crystal	symmetry	system	experimental value	method	ΔH$_f$ [eV per atom]
trigonal Rb$_2$S$_6$Sb$_2$Ti	No. 147	-	-	r2SCAN+rVV10	-1.03
TiRuP	P-62m	-	-	r2SCAN meta-GGA	-1.10
rhombohedral F$_8$H$_3$N	No. 160	-	-	optB86b-vdW	-1.03
tetragonal B$_{14}$La$_3$Ni$_2$	No. 139	-	-	r2SCAN meta-GGA	-0.52
β-SSn	-	-	SSn (Pnma): formation enthalpy -100 kJ/mol	DFT (PBE)	-0.44
rhombohedral Hf$_3$KN$_4$	No. 160	-	-	r2SCAN meta-GGA	-1.59
orthorhombic BIrNb	No. 62	-	-	DFT (PBE)	-0.59
trigonal GeO$_6$SbSc	No. 149	-	-	r2SCAN meta-GGA	-2.29
half-Heusler FeSbTa	-	-	-	r2SCAN meta-GGA	-0.18
tetragonal Al$_2$CoRu	No. 123	1/1 superlattice	-	DFT-LDA	-0.66
tetragonal I$_4$KMnNa	No. 81	-	-	r2SCAN meta-GGA	-1.24
galena (PbS)	-	initial space group R3m	formation enthalpy -98.3 kJ/mol (galena, 298.15 K)	DFT (PBEsol)	-0.55
LiCuFe4O8	R3m	-	-	r2SCAN meta-GGA	-1.52
Na2MnF4	P1	-	-	r2SCAN meta-GGA	-2.91
tetragonal BiITe	No. 131	-	BiITe (P3m1): formation enthalpy -82.58 kJ/mol, or -0.2853 eV/atom (298 K, EMF data of Aliev and Babanly 2008)	r2SCAN+rVV10	-0.34
cubic TeZn	No. 205	-	TeZn (F-43m): formation enthalpy -119.3 kJ/mol, or -0.6182 eV/atom (298 K)	DFT (PBE)	-0.35